Calculated properties

MACE-MPA-0 (machine-learned potential) gives SnPb$_2$SeTe$_2$(11$\bar{2}$0) surface [P$\bar{3}$m1] (film thickness 8.9 Å) a surface energy per unit area of 0.19 J/m².
r²SCAN gives Sr$_2$GaSiC$_6$ [P$\bar{6}$m2] a crystal density of 3.79 g/cm3, a cohesive energy of the solid of 5.93 eV per atom and a total density of states (TDOS) at E$_F$ of 0.23 per eV per atom.
GGA-PBEsol gives PtCu$_2$ [Fd$\bar{3}$m] a compression modulus of 208 GPa.
r²SCAN predicts that Heusler TiCu$_2$Al has a V/N of 13.4 Å³/atom. In experiments on it, the volume is 13.66 Å³/atom (diffraction).
HSE gives Li$_7$Mg$_4$N$_5$ [R3m] a calculated band gap of 2.08 eV.
r2SCAN+U+rVV10 predicts that Mn2ZrSi4O12 [P4/nbm] has a crystal density of 4.01 g/cm3 and a formation energy ΔE$_{cp}$ relative to the most competing phases of 4 meV/atom.
r2SCAN+rVV10 gives TaWO5(ClO2) [P-1] a V/N of 14.1 Å³/atom.
r²SCAN predicts that Mg$_2$V$_3$N$_5$ [P$\bar{1}$] has a highest magnetic moment on any atom of 1.25 μ_B and a magnetisation μ$_{0M}$ of 0.00 T.
HSE predicts that InVO$_4$-III has a calculated lowest direct bandgap of 4.71 eV.
LDA gives sinoite (Si$_2$N$_2$O) (uniaxial [100] strain of -1.2%) an ε$_s$ of 6.2. Measurements on unstrained Si2N2O (Cmc21) find a static permittivity of 4.8 (ceramic, at 10 GHz).
PET-OMAD-S (machine-learned potential) gives GaAl2PAs2 [I-4m2] (+2% biaxial strain in the (001) plane) a lowest zone-center optical phonon frequency (negative if imaginary) of 78.92 cm-1.
r2SCAN+rVV10 gives MgCuSn$_3$P$_5$ [C2] a crystal density of 4.27 g/cm3, a formation energy ΔE$_{cp}$ relative to the most competing phases of 14 meV/atom and a cohesive energy of the solid of 3.63 eV per atom.
GGA-PBEsol gives AcPtSi$_3$ [I4mm] a magnetic moment per atom of 0.00 μB per atom.
r2SCAN+rVV10 predicts that Ga$_2$TeS$_2$ [I4$_1$md] has a ΔH$_f$ of -0.69 eV per atom.
HSE06@PBE predicts that antifluorite Na$_2$Se (biaxially strained by +1% in the (110) plane) has a calculated band gap of 2.86 eV.
r2SCAN+rVV10 predicts that KBr$_3$ [Pnnm] has a V/N of 36.2 Å³/atom.
WC predicts that Mo-site Fe in TaMoTe$_4$ [P$\bar{6}$m2] (1 in every 4 substituted) (remark: doubtful: the average over energy may be far from the value at the Fermi level itself, and can even change the other way) has a D(E) averaged from about 0.4 eV below to about 0.4 eV above E$_F$ of 0.565 states/eV per atom.
r2SCAN+rVV10 gives RbCl$_3$ [R$\bar{3}$m] an ε$_s$ of 8.8.
r²SCAN predicts that CsHoCdTe3 [Cmcm] has a crystal density of 5.77 g/cm3 and a formation energy ΔE$_{cp}$ relative to the most competing phases of -16 meV/atom. As measured, CsHoCdTe3 (Cmcm) has a density of 5.977 g/cm³ (orthorhombic, X-ray density).
PET-OMAD-S+D3(BJ) (machine-learned potential) predicts that cuprite Cu$_2$O (biaxially strained by -1.5% in the (001) plane) has a strain-induced change in total energy of -0.258 meV/atom and an average in-plane stress (σ$_{xx}$ + σ$_{yy}$)/2 (tensile > 0) of 0.193 GPa.
r²SCAN predicts that In$_7$GeIrO$_7$ [R3m] has a V/N of 16.4 Å³/atom.
r²SCAN predicts that NdNiSi$_2$ [Cmcm] (remark: 4f moments left out) has a magnetic moment per atom of 0.00 μB per atom.
r²SCAN gives K$_2$VOF$_5$ [I4mm] a V/N of 15.3 Å³/atom.
a learned potential, on a structure that the potential relaxed and DFT didn't gives Ba$_2$PbTe$_2$F$_5$ [P4mm] a volume after relaxation with a machine-learning interatomic potential instead of DFT of 21.87 Å³/atom, a formation energy from a machine-learning potential on its own relaxed structure without DFT relaxation of -2.669 eV per atom and a machine-learned force field energy above the hull of competing phases (MLFF-optimised geometry, not optimised by DFT) of 237 meV/atom.